{"compound": "hexagonal GaAlTe₂", "space_group": "P6̄m2", "method": "PET-OMAD-S+D3(BJ) (machine-learned potential)", "mean atomic volume [Å^3/atom]": 28.2}
{"compound": "monoclinic NaPbCd₂Cl₈", "space_group": "P2/m", "method": "r2SCAN+rVV10", "mean atomic volume [Å^3/atom]": 25.7}
{"compound": "hexagonal Zr₆PtIn₂", "space_group": "P6̄2m", "method": "r²SCAN", "mean atomic volume [Å^3/atom]": 22.3}
{"compound": "monoclinic Y₄Ni₂InGe₄", "space_group": "C2/m", "method": "r²SCAN", "mean atomic volume [Å^3/atom]": 19.8}
{"compound": "monoclinic La₂InAlO₆", "space_group": "P2₁/c", "method": "r²SCAN", "mean atomic volume [Å^3/atom]": 12.5}
{"compound": "tetragonal ZrMnRu₂", "space_group": "P4/mmm", "method": "r²SCAN", "mean atomic volume [Å^3/atom]": 15.4}
{"compound": "tetragonal Cu₂GaPSe₄", "space_group": "I4̄2m", "method": "r²SCAN", "mean atomic volume [Å^3/atom]": 22.5}
{"compound": "Cu4Al3", "space_group": "R-3", "method": "r²SCAN", "mean atomic volume [Å^3/atom]": 12.6}
{"compound": "V5Pd", "space_group": "Cmmm", "system": "at 4.5 GPa", "method": "MS-PBEl", "mean atomic volume [Å^3/atom]": 13.2}
{"compound": "monoclinic La₄SnGe₃", "space_group": "Cm", "system": "-2% (010) biaxial strain", "method": "GGA-PBEsol", "mean atomic volume [Å^3/atom]": 26.6}
{"compound": "anti-CdI2-type Ta₂C", "method": "PET-MAD-S 1.6 (machine-learned potential)", "mean atomic volume [Å^3/atom]": 13.8, "observed": "volume 13.77 Å³/atom (293 K, diffraction)"}
{"compound": "tetragonal SrMgAgSn₂", "space_group": "I4̄m2", "method": "r²SCAN", "mean atomic volume [Å^3/atom]": 26.5}